Simulation summary

NbIr$_3$ [R-3m] by PET-OMAD-S (machine-learned potential) → direction-averaged CLTE at room temperature 6.122 ×10⁻⁶ K⁻¹, Grüneisen parameter at room temperature 2.070, isobaric heat capacity at room temperature 96.32 J/(mol K), S at 298.15 K 135.80 J/(mol K)
GaBN$_2$ [P-4m2] by PET-OMAD-S (machine-learned potential) → direction-averaged CLTE at room temperature 3.627 ×10⁻⁶ K⁻¹, Grüneisen parameter at room temperature 0.990, isobaric heat capacity at room temperature 57.08 J/(mol K), S at 298.15 K 40.80 J/(mol K)
γ-CuI [F-43m], at 0.5 GPa by PBEsol → direction-averaged CLTE at room temperature 12.03 ×10⁻⁶ K⁻¹, Grüneisen parameter at room temperature 1.220, isobaric heat capacity at room temperature 49.14 J/(mol K), S at 298.15 K 88.18 J/(mol K); vs measured: CuI (F-43m) at ambient pressure: linear thermal expansion coefficient = 19.2 10⁻⁶/K, standard entropy = 96.6 J/(mol K) (298.15 K, from the low-temperature data reported by King et al.); CuI (zincblende, F-43m) at ambient pressure: heat capacity = 54 J/(mol K)
Ti$_4$Pt$_4$Sn$_3$Si [P-43m] by r2SCAN → direction-averaged CLTE at room temperature 7.030 ×10⁻⁶ K⁻¹, Grüneisen parameter at room temperature 1.648, isobaric heat capacity at room temperature 280.8 J/(mol K), S at 298.15 K 375.0 J/(mol K)
CaPbF$_4$ [P4/mmm] by PBEsol → direction-averaged CLTE at room temperature 21.34 ×10⁻⁶ K⁻¹, Grüneisen parameter at room temperature 2.059, isobaric heat capacity at room temperature 142.56 J/(mol K), S at 298.15 K 178.86 J/(mol K)
rock-salt PbTe by PBEsol → direction-averaged CLTE at room temperature 18.64 ×10⁻⁶ K⁻¹, Grüneisen parameter at room temperature 2.076, isobaric heat capacity at room temperature 51.10 J/(mol K), S at 298.15 K 109.20 J/(mol K); vs measured: linear thermal expansion coefficient = 19.8 10⁻⁶/K (298 K), Grüneisen parameter = 2 (approximate value), heat capacity = 50.5 J/(mol K) (298 K), standard entropy = 27.6 cal/(mol K) (single crystal, 298 K)
3R-AgAlO$_2$ by PBEsol (remark: doubtful: it relaxed to a cell whose proportions differ from the given one's by over 8%) → direction-averaged CLTE at room temperature 6.679 ×10⁻⁶ K⁻¹, Grüneisen parameter at room temperature 1.206, isobaric heat capacity at room temperature 74.20 J/(mol K), S at 298.15 K 72.64 J/(mol K)
ScAl$_3$ [R-3m] by PET-OMAD-S (machine-learned potential) → direction-averaged CLTE at room temperature 14.95 ×10⁻⁶ K⁻¹, Grüneisen parameter at room temperature 1.687, isobaric heat capacity at room temperature 91.28 J/(mol K), S at 298.15 K 95.32 J/(mol K); vs measured: ScAl3 (Pm-3m): linear thermal expansion coefficient = 16 10⁻⁶/K (polycrystal, 298 to 1173 K, push-rod dilatometry)
KNaSe [F-43m] by LDA → direction-averaged CLTE at room temperature 26.85 ×10⁻⁶ K⁻¹, Grüneisen parameter at room temperature 1.421, isobaric heat capacity at room temperature 74.97 J/(mol K), S at 298.15 K 122.10 J/(mol K)
BeTe [Cmc21] by PET-OMAD-S (machine-learned potential) → direction-averaged CLTE at room temperature 6.387 ×10⁻⁶ K⁻¹, Grüneisen parameter at room temperature 0.734, isobaric heat capacity at room temperature 41.26 J/(mol K), S at 298.15 K 52.94 J/(mol K); vs measured: BeTe (zinc blende, F-43m): linear thermal expansion coefficient = 7.66 10⁻⁶/K (300 K)
CuGa3P2Se2 [P-4m2] by r2SCAN → direction-averaged CLTE at room temperature 7.131 ×10⁻⁶ K⁻¹, Grüneisen parameter at room temperature 0.936, isobaric heat capacity at room temperature 182.48 J/(mol K), S at 298.15 K 245.28 J/(mol K)
B2 RuAl [Pm-3m] by PET-OMAD-S (machine-learned potential) → direction-averaged CLTE at room temperature 8.295 ×10⁻⁶ K⁻¹, Grüneisen parameter at room temperature 1.818, isobaric heat capacity at room temperature 44.98 J/(mol K), S at 298.15 K 50.68 J/(mol K)